DFT results

| Crystal | Space group | Case | Functional | Remark | Result | experimental value |
|---|---|---|---|---|---|---|
| ZrTaMo2 | Imm2 | - | r²SCAN | - | convex hull distance ΔE_hull 93 meV per atom; cohesive energy (E_coh) 6.28 eV per atom; N(E_F) 0.78 per eV per atom; bare electronic specific heat coefficient γ 7.36 mJ/(mol K²); crystallographic density D_x 10.94 g/cm3; heat of formation with spin-orbit effects included -0.060 eV per atom | - |
| HfGeSe | P4/nmm | - | GGA-PBEsol | - | S_298.15 98.79 J/(mol K) | - |
| Mn3O4 | I41/amd | - | r2SCAN+U | - | volume V at T = 300 K 11.43 Å3/atom; mass density at 300 K 4.75 g/cm3; static-lattice bulk modulus 140 GPa; bulk modulus at 0 K 136 GPa; bulk modulus at 300 K 133 GPa; isobaric heat capacity at 300 K 136.5 J/(mol K) | volume = 11.21 Å³/atom (diffraction), density = 4.84 g/cm³ (hausmannite, given as specific gravity), bulk modulus = 137 GPa (hausmannite, powder, isothermal, pressure derivative assumed 4, static compression), heat capacity = 139.7 J/(mol K) (298.15 K, evaluated table of thermochemical data) |
| GeSbS | Pnna | - | r2SCAN+rVV10 | - | entropy of lattice vibrations at 50 K 17.7 J/(mol K); entropy of lattice vibrations at 100 K 42.0 J/(mol K); entropy of lattice vibrations at 200 K 80.4 J/(mol K); entropy of lattice vibrations at 298 K 106.8 J/(mol K); entropy of lattice vibrations at 600 K 156.9 J/(mol K); entropy of lattice vibrations at 1000 K 194.7 J/(mol K) | - |
| NbPt8 | I4/mmm | - | r²SCAN | - | convex hull distance ΔE_hull 0.0 meV per atom; cohesive energy (E_coh) 6.18 eV per atom; N(E_F) 0.87 per eV per atom; bare electronic specific heat coefficient γ 18.45 mJ/(mol K²); crystallographic density D_x 19.78 g/cm3; heat of formation with spin-orbit effects included -0.394 eV per atom | - |
| Rh2PdSi2 | P4/mbm | - | r²SCAN | - | convex hull distance ΔE_hull 58 meV per atom; cohesive energy (E_coh) 5.61 eV per atom; N(E_F) 0.37 per eV per atom; bare electronic specific heat coefficient γ 4.40 mJ/(mol K²); crystallographic density D_x 9.16 g/cm3 | - |
| BiIn3Te4 | I4/mmm | - | r2SCAN+rVV10 | - | convex hull distance ΔE_hull 65 meV per atom; cohesive energy (E_coh) 2.88 eV per atom; N(E_F) 0.59 per eV per atom; bare electronic specific heat coefficient γ 11.20 mJ/(mol K²); crystallographic density D_x 7.13 g/cm3; heat of formation with spin-orbit effects included -0.321 eV per atom | - |
| Ra3PaO6 | R-3 | - | r²SCAN | - | convex hull distance ΔE_hull 44 meV per atom; cohesive energy (E_coh) 5.79 eV per atom; N(E_F) 0.45 per eV per atom; bare electronic specific heat coefficient γ 10.6 mJ/(mol K²); crystallographic density D_x 7.58 g/cm3; heat of formation with spin-orbit effects included -3.043 eV per atom | - |
| YCrFeSi2 | I-4m2 | - | r²SCAN | - | convex hull distance ΔE_hull 30 meV per atom; cohesive energy (E_coh) 4.86 eV per atom; N(E_F) 0.39 per eV per atom; bare electronic specific heat coefficient γ 4.60 mJ/(mol K²); crystallographic density D_x 5.30 g/cm3 | - |
| Mg3NiAu2 | P4/mmm | - | PBEsol+DMFT | - | Sommerfeld coefficient 5.412 mJ/(mol K²) | - |
| VFe4Ga | Cmmm | - | r²SCAN | - | convex hull distance ΔE_hull 22 meV per atom; cohesive energy (E_coh) 4.48 eV per atom; N(E_F) 0.63 per eV per atom; bare electronic specific heat coefficient γ 8.88 mJ/(mol K²); crystallographic density D_x 7.73 g/cm3 | - |
| Sc4BCl6 | Pbam | - | r²SCAN | - | isochoric heat capacity C_V at T = 50 K 47 J/(mol K); isochoric heat capacity C_V at T = 100 K 136 J/(mol K); isochoric heat capacity C_V at T = 200 K 218 J/(mol K); isochoric heat capacity C_V at T = 298 K 245 J/(mol K); isochoric heat capacity C_V at T = 600 K 266 J/(mol K); isochoric heat capacity C_V at T = 1000 K 272 J/(mol K) | - |
| LaIrSi | P213 | - | PBEsol + SOC | - | superconducting energy gap 0.019 meV; London magnetic penetration depth 110 nm; superconducting coherence length 2600 nm; phonon-enhanced Sommerfeld coefficient 3.5 mJ/(K² mol of formula units); spin-summed Fermi-level DOS 0.35 per eV per atom; ω_p 2.2 eV | Sommerfeld coefficient = 2.799 mJ/(mol K²) (at a low temperature, from the heat capacity, on a polycrystal) |
| YAuIn | P-62m | - | r²SCAN | - | isochoric heat capacity C_V at T = 50 K 36.6 J/(mol K); isochoric heat capacity C_V at T = 100 K 60.6 J/(mol K); isochoric heat capacity C_V at T = 200 K 70.8 J/(mol K); isochoric heat capacity C_V at T = 298 K 72.9 J/(mol K); isochoric heat capacity C_V at T = 600 K 74.4 J/(mol K); isochoric heat capacity C_V at T = 1000 K 74.7 J/(mol K) | - |
| TiCu2Ga | Fm-3m | using the TiCu2Al cell parameters | PBEsol+DMFT | - | Sommerfeld coefficient 4.616 mJ/(mol K²) | - |
| Cu3FeS4 | P-43m | - | r²SCAN | - | entropy of lattice vibrations at 50 K 25.6 J/(mol K); entropy of lattice vibrations at 100 K 76.0 J/(mol K); entropy of lattice vibrations at 200 K 169.6 J/(mol K); entropy of lattice vibrations at 298 K 238.4 J/(mol K); entropy of lattice vibrations at 600 K 371.2 J/(mol K); entropy of lattice vibrations at 1000 K 471.2 J/(mol K) | - |
| Zr–Al–Ni amorphous alloy (55 at.% Zr, 27 at.% Al and 18 at.% Ni) | - | - | r²SCAN | a learned potential made the glass | N(E_F) 0.81 per eV per atom; γ_bare 2.3 ×10⁻⁴ k_B/K per atom | - |
| Cu3Sn | Cmcm | - | r²SCAN | - | entropy of lattice vibrations at 50 K 18.0 J/(mol K); entropy of lattice vibrations at 100 K 57.2 J/(mol K); entropy of lattice vibrations at 200 K 115.6 J/(mol K); entropy of lattice vibrations at 298 K 153.2 J/(mol K); entropy of lattice vibrations at 600 K 221.6 J/(mol K); entropy of lattice vibrations at 1000 K 272.4 J/(mol K) | - |
| Zn2NI | Pnma | - | r²SCAN | - | entropy of lattice vibrations at 50 K 27.2 J/(mol K); entropy of lattice vibrations at 100 K 62.8 J/(mol K); entropy of lattice vibrations at 200 K 110.0 J/(mol K); entropy of lattice vibrations at 298 K 142.0 J/(mol K); entropy of lattice vibrations at 600 K 205.6 J/(mol K); entropy of lattice vibrations at 1000 K 255.2 J/(mol K) | - |
| HfCrB4 | Cmmm | - | r²SCAN | - | convex hull distance ΔE_hull 22 meV per atom; cohesive energy (E_coh) 6.46 eV per atom; N(E_F) 0.24 per eV per atom; bare electronic specific heat coefficient γ 3.36 mJ/(mol K²); crystallographic density D_x 8.53 g/cm3; heat of formation with spin-orbit effects included -0.686 eV per atom | - |
| La3Pd20Ge6 | Fm-3m | - | r²SCAN | - | convex hull distance ΔE_hull 0.0 meV per atom; cohesive energy (E_coh) 4.71 eV per atom; N(E_F) 0.38 per eV per atom; bare electronic specific heat coefficient γ 25.8 mJ/(mol K²); crystallographic density D_x 10.04 g/cm3 | - |
| Ni13Ga9 alloyed with Cu at 1 of 13 Ni positions | - | - | r²SCAN | - | volumetric change from elements to compound -14.8 %; formation energy relative to the pure elements -0.364 eV/atom; energy relative to the lowest-energy decomposition products 0.00025 eV/atom | - |
| Mg2Pt3Ge | R-3m | - | r²SCAN | - | convex hull distance ΔE_hull 31 meV per atom; cohesive energy (E_coh) 4.80 eV per atom; N(E_F) 0.27 per eV per atom; bare electronic specific heat coefficient γ 3.78 mJ/(mol K²); crystallographic density D_x 11.78 g/cm3; heat of formation with spin-orbit effects included -0.717 eV per atom | - |
| DyCd2 | P6/mmm | - | r²SCAN | - | convex hull distance ΔE_hull 0.0 meV per atom; N(E_F) 0.65 per eV per atom; bare electronic specific heat coefficient γ 4.62 mJ/(mol K²); crystallographic density D_x 8.93 g/cm3 | - |
| L12 Fe3Ga | Pm-3m | -1.5% uniaxial strain along [111] | PBEsol+DMFT | - | Sommerfeld coefficient 103.28 mJ/(mol K²) | - |
| Ti2ZnB2 | Cmmm | - | r²SCAN | - | convex hull distance ΔE_hull 8 meV per atom; cohesive energy (E_coh) 5.42 eV per atom; N(E_F) 0.28 per eV per atom; bare electronic specific heat coefficient γ 3.35 mJ/(mol K²); crystallographic density D_x 5.45 g/cm3 | - |
| CoAuAgSn2 | P3m1 | - | PBEsol+DMFT | - | Sommerfeld coefficient 8.200 mJ/(mol K²) | - |
| Ga5P3Sb2 | I-4m2 | - | PET-OMAD-S (machine-learned potential) | - | frequency of the lowest Γ-point optical mode (negative values denote imaginary frequencies) 49.18 1/cm; mean linear thermal expansivity at 300 K 2.365 ppm/°C; Grüneisen γ(300 K) 0.279; Cp (300 K) 228.5 J/(mol K); S_298.15 327.0 J/(mol K) | - |
| LaRu2Ga2 | I4/mmm | - | r²SCAN | - | convex hull distance ΔE_hull 84 meV per atom; cohesive energy (E_coh) 4.87 eV per atom; N(E_F) 0.96 per eV per atom; bare electronic specific heat coefficient γ 11.25 mJ/(mol K²); crystallographic density D_x 8.39 g/cm3 | - |
| MgZnIn2 | R3m | - | r²SCAN | - | convex hull distance ΔE_hull 120 meV per atom; cohesive energy (E_coh) 1.98 eV per atom; N(E_F) 0.32 per eV per atom; bare electronic specific heat coefficient γ 3.04 mJ/(mol K²); crystallographic density D_x 6.00 g/cm3 | - |
| Zr2CN | P4/mmm | - | r²SCAN | - | entropy of lattice vibrations at 50 K 2.4 J/(mol K); entropy of lattice vibrations at 100 K 14.0 J/(mol K); entropy of lattice vibrations at 200 K 44.4 J/(mol K); entropy of lattice vibrations at 298 K 72.0 J/(mol K); entropy of lattice vibrations at 600 K 132.4 J/(mol K); entropy of lattice vibrations at 1000 K 180.8 J/(mol K) | - |
| BaAg2SnS4 | I222 | - | r²SCAN | - | entropy of lattice vibrations at 50 K 60.8 J/(mol K); entropy of lattice vibrations at 100 K 136.0 J/(mol K); entropy of lattice vibrations at 200 K 244.0 J/(mol K); entropy of lattice vibrations at 298 K 316.0 J/(mol K); entropy of lattice vibrations at 600 K 450.4 J/(mol K); entropy of lattice vibrations at 1000 K 551.2 J/(mol K) | - |